First-principles data

Crystal	Symmetry	Case	experimental value	Theory	Result
tetragonal Al₃P₂As	I4̄m2, #119	-	-	PBEsol	elastic tensor component C13 62.17 GPa; elastic tensor component C33 120.0 GPa; elastic tensor component C44 56.60 GPa; polycrystalline Poisson's ratio ν (Hill average) 0.274; empirical Vickers hardness estimate 6.587 GPa; longitudinal acoustic velocity (polycrystalline average) 7.026 km/s
ZrTaC2	P4/mmm	-	-	r²SCAN	elastic tensor component C13 119.3 GPa; elastic tensor component C33 633.7 GPa; elastic tensor component C44 195.1 GPa; Drude plasma energy ħω_p averaged over directions 6.509 eV; free-carrier plasma energy in the ab plane 6.387 eV; bare c-axis plasma frequency ωp,c 6.745 eV
trigonal ZnCdMgS₃	P3m1, #156	-	-	PBEsol	elastic tensor component C13 45.06 GPa; elastic tensor component C33 113.4 GPa; elastic tensor component C44 17.11 GPa; polycrystalline Poisson's ratio ν (Hill average) 0.355; longitudinal acoustic velocity (polycrystalline average) 4.981 km/s; shear sound speed (polycrystalline) 2.364 km/s
tetragonal HfTiCO	P4/mmm, #123	-	-	PBEsol	elastic tensor component C13 84.31 GPa; elastic tensor component C33 557.8 GPa; elastic tensor component C44 112.5 GPa; Drude plasma energy ħω_p averaged over directions 6.457 eV; free-carrier plasma energy in the ab plane 6.881 eV; bare c-axis plasma frequency ωp,c 5.512 eV
In2AlPAs2	I-4m2	-	-	PBEsol	elastic tensor component C13 50.32 GPa; elastic tensor component C33 92.26 GPa; elastic tensor component C44 42.70 GPa; polycrystalline Poisson's ratio ν (Hill average) 0.285; empirical Vickers hardness estimate 4.901 GPa; longitudinal acoustic velocity (polycrystalline average) 4.757 km/s
tetragonal TaTiCN	P4/mmm, #123	-	-	PBEsol	elastic tensor component C13 115.2 GPa; elastic tensor component C33 723.6 GPa; elastic tensor component C44 170.5 GPa; polycrystalline Poisson's ratio ν (Hill average) 0.231; longitudinal acoustic velocity (polycrystalline average) 7.615 km/s; shear sound speed (polycrystalline) 4.504 km/s
SrGaSnH	P3m1	-	-	PBEsol	elastic tensor component C13 20.33 GPa; elastic tensor component C33 54.20 GPa; elastic tensor component C44 32.73 GPa; polycrystalline Poisson's ratio ν (Hill average) 0.196; longitudinal acoustic velocity (polycrystalline average) 4.068 km/s; shear sound speed (polycrystalline) 2.502 km/s
tetragonal In₂MgGeN₄	I4̄, #82	-	-	PBEsol	elastic tensor component C13 119.5 GPa; elastic tensor component C33 200.9 GPa; elastic tensor component C44 100.2 GPa; polycrystalline Poisson's ratio ν (Hill average) 0.297; longitudinal acoustic velocity (polycrystalline average) 6.349 km/s; shear sound speed (polycrystalline) 3.410 km/s
tetragonal Al₃SbAs₂	I4̄m2, #119	-	-	PBEsol	elastic tensor component C13 49.10 GPa; elastic tensor component C33 94.99 GPa; elastic tensor component C44 44.58 GPa; polycrystalline Poisson's ratio ν (Hill average) 0.272; empirical Vickers hardness estimate 5.275 GPa; longitudinal acoustic velocity (polycrystalline average) 5.340 km/s
rutile SnO2	P42/mnm	-1.5% biaxial strain in the (001) plane	unstrained SnO2 (P42/mnm): C13 = 155.5 GPa (single crystal), C44 = 103.1 GPa (single crystal, 300 K), Poisson's ratio = 0.29 (single crystal, Voigt-Reuss-Hill average of ultrasonic elastic constants); unstrained SnO2 (cassiterite (rutile structure), P42/mnm): C33 = 449.6 GPa (298 K)	PBEsol	elastic tensor component C13 161.3 GPa; elastic tensor component C33 408.6 GPa; elastic tensor component C44 95.80 GPa; E_strain 5.405 meV atom⁻¹; mean in-plane stress σ∥ (positive = tensile) -4.508 GPa; polycrystalline Poisson's ratio ν (Hill average) 0.316
hexagonal close-packed magnesium metal	-	-	C13 = 21.7 GPa (single crystal, 298 K, adiabatic, ultrasonic pulse), C33 = 61 GPa (hexagonal, single crystal, 293 K, isothermal), C44 = 16.3 GPa (at room temperature, on a single crystal), Poisson's ratio = 0.28 (hcp), longitudinal speed of sound = 5.8 km/s (isotropic material), transverse speed of sound = 3.06 km/s	PBEsol	elastic tensor component C13 20.71 GPa; elastic tensor component C33 69.47 GPa; elastic tensor component C44 18.70 GPa; polycrystalline Poisson's ratio ν (Hill average) 0.274; longitudinal acoustic velocity (polycrystalline average) 6.018 km/s; shear sound speed (polycrystalline) 3.357 km/s
hexagonal lutecium (Lu)	P6₃/mmc, #194	under 0.5 GPa pressure	Lu (P63/mmc) at ambient pressure: longitudinal speed of sound = 2.765 km/s (293 K), transverse speed of sound = 1.574 km/s (293 K); Lu (hcp, P63/mmc) at ambient pressure: C13 = 28.1 GPa (single crystal, 147.4 K), C33 = 80.86 GPa (single crystal, 300 K), C44 = 26.79 GPa (single crystal, 300 K), Poisson's ratio = 0.261	PBEsol	elastic tensor component C13 25.12 GPa; elastic tensor component C33 105.0 GPa; elastic tensor component C44 35.09 GPa; polycrystalline Poisson's ratio ν (Hill average) 0.219; longitudinal acoustic velocity (polycrystalline average) 3.080 km/s; shear sound speed (polycrystalline) 1.847 km/s
tetragonal AlScAs₂	P4̄m2, #115	-	-	PBEsol	elastic tensor component C13 54.68 GPa; elastic tensor component C33 99.09 GPa; elastic tensor component C44 2.61 GPa; polycrystalline Poisson's ratio ν (Hill average) 0.440
tetragonal InCsSe₂	I4/mcm, #140	-	-	PBEsol	elastic tensor component C13 7.94 GPa; elastic tensor component C33 73.19 GPa; elastic tensor component C44 9.63 GPa; polycrystalline Poisson's ratio ν (Hill average) 0.269; longitudinal acoustic velocity (polycrystalline average) 2.633 km/s; shear sound speed (polycrystalline) 1.479 km/s
TiMoN	P3m1	-	-	PBEsol	elastic tensor component C13 158.6 GPa; elastic tensor component C33 445.3 GPa; elastic tensor component C44 105.4 GPa; Drude plasma energy ħω_p averaged over directions 4.897 eV; free-carrier plasma energy in the ab plane 4.783 eV; bare c-axis plasma frequency ωp,c 5.119 eV
trigonal GaYScN₃	P3m1, #156	-	-	PBEsol	elastic tensor component C13 100.2 GPa; elastic tensor component C33 378.1 GPa; elastic tensor component C44 79.19 GPa; polycrystalline Poisson's ratio ν (Hill average) 0.319; longitudinal acoustic velocity (polycrystalline average) 7.180 km/s; shear sound speed (polycrystalline) 3.705 km/s
hexagonal lanthanum scandium oxide (LaScO₃)	P6̄m2, #187	-	-	PBE	elastic tensor component C13 42.22 GPa; elastic tensor component C33 337.1 GPa; elastic tensor component C44 14.51 GPa; polycrystalline Poisson's ratio ν (Hill average) 0.365; longitudinal acoustic velocity (polycrystalline average) 6.115 km/s; shear sound speed (polycrystalline) 2.818 km/s
tetragonal barium trisulfide (BaS₃)	P4̄2₁m, #113	-	-	PBEsol	elastic tensor component C13 24.59 GPa; elastic tensor component C33 66.14 GPa; elastic tensor component C44 29.81 GPa; polycrystalline Poisson's ratio ν (Hill average) 0.239; longitudinal acoustic velocity (polycrystalline average) 4.297 km/s; shear sound speed (polycrystalline) 2.516 km/s
tetragonal MgK₂I₄	I4/mmm, #139	-	-	PBEsol	elastic tensor component C13 9.22 GPa; elastic tensor component C33 28.21 GPa; elastic tensor component C44 2.70 GPa; polycrystalline Poisson's ratio ν (Hill average) 0.337; longitudinal acoustic velocity (polycrystalline average) 2.491 km/s; shear sound speed (polycrystalline) 1.236 km/s
tetragonal ordered AlP₀.₂₅As₀.₇₅	I4̄2m, #121	-	-	PBEsol	elastic tensor component C13 57.37 GPa; elastic tensor component C33 112.5 GPa; elastic tensor component C44 53.23 GPa; polycrystalline Poisson's ratio ν (Hill average) 0.271; empirical Vickers hardness estimate 6.176 GPa; longitudinal acoustic velocity (polycrystalline average) 6.201 km/s
tetragonal AlIr₂W	P4/mmm, #123	-	-	r²SCAN	elastic tensor component C13 202.4 GPa; elastic tensor component C33 441.7 GPa; elastic tensor component C44 205.8 GPa; Drude plasma energy ħω_p averaged over directions 5.872 eV; free-carrier plasma energy in the ab plane 5.867 eV; bare c-axis plasma frequency ωp,c 5.881 eV
hexagonal elemental sodium (Na)	P6₃/mmc, #194	-	Na (bcc, Im-3m): Poisson's ratio = 0.315 (90 K), longitudinal speed of sound = 3310 m/s	PBEsol	elastic tensor component C13 3.22 GPa; elastic tensor component C33 15.30 GPa; elastic tensor component C44 2.21 GPa; polycrystalline Poisson's ratio ν (Hill average) 0.354; longitudinal acoustic velocity (polycrystalline average) 3.249 km/s
trigonal NbTiN	P3m1, #156	-	-	PBEsol	elastic tensor component C13 125.7 GPa; elastic tensor component C33 428.4 GPa; elastic tensor component C44 92.89 GPa; Drude plasma energy ħω_p averaged over directions 2.393 eV; free-carrier plasma energy in the ab plane 2.216 eV; bare c-axis plasma frequency ωp,c 2.713 eV
tetragonal lithium carbodiimide (Li₂CN₂)	I4/mmm, #139	-1.5% (001) biaxial strain	-	PBEsol	elastic tensor component C13 46.62 GPa; elastic tensor component C33 155.3 GPa; elastic tensor component C44 6.07 GPa; E_strain 1.278 meV atom⁻¹; mean in-plane stress σ∥ (positive = tensile) -1.068 GPa; polycrystalline Poisson's ratio ν (Hill average) 0.373